Calculated properties

DFT-LDA run on NbW2 (I4/mmm) finished: C13 = 184.9 GPa, C33 = 471.2 GPa, C44 = 112.9 GPa, Poisson's ratio νH in the Hill approximation = 0.307, longitudinal sound velocity vl (polycrystalline) = 5.304 km s⁻¹, isotropic aggregate VS = 2.797 km s⁻¹
r2SCAN meta-GGA run on Fe2Ru6AlSi3 (P4/mmm) finished: V/N = 12.7 A^3/atom
GGA-PBE run on BaSrAgGe2 (Cmcm) finished: ΔEf = -0.49 eV/atom
r2SCAN with spin-orbit coupling run on Cs2TeO3 (P-3) finished: VB-edge spin splitting Δv from r2SCAN = 0.000 meV, Rashba spin-orbit coupling strength at the top of the valence band in r2SCAN = 0.00 eV Å, r2SCAN spin splitting at the conduction band minimum = 0.000 meV, Rashba parameter at the conduction band minimum (r2SCAN) = 0.00 eV Å, r2SCAN VBM valley splitting = 0.000 meV
GGA-PBEsol run on YRuAsO (P4/nmm) finished: electron–phonon coupling constant times mean square phonon energy = 85 meV², ω_log = 15.0 meV
r2SCAN+rVV10 run on Cs2RbKCl4 (P4/mmm) finished: ρ = 3.53 g cm⁻³, energy relative to competing phases = 34 meV atom⁻¹, cohesive energy per atom = 3.35 eV/atom
r2SCAN meta-GGA run on Sc4AsS3 (I4/mmm) finished: V/N = 18.5 A^3/atom
GGA-PBEsol run on LiGaS2 (I-42d) finished: V/N = 19.7 A^3/atom; vs experimental value: LiGaS2 (Pna21): volume 20.01 Å³/atom (diffraction)
r2SCAN+U+rVV10 run on VOBr2 (Imm2) finished: degree of spin polarisation of a current flowing in the best direction = 0.0 %, maximum altermagnetic spin splitting = 0.00 eV, mean altermagnetic spin-splitting energy ⟨ΔE⟩ = 0.000 eV
r2SCAN meta-GGA run on PdRh (P4/mmm) finished: average DOS within approximately ±0.4 eV of the Fermi level = 1.580 states/eV per atom
r2SCAN+rVV10 run on spinel Na2MoO4 finished: net magnetization = 0.00 μB per atom
an optimally tuned hybrid (PBE-based, with a spin-orbit correction) run on elpasolite Cs2NaYF6 (Fm-3m) finished: calculated energy difference ΔEg between the smallest direct and fundamental band gaps using the optimally tuned (OT) hybrid = 0.00 eV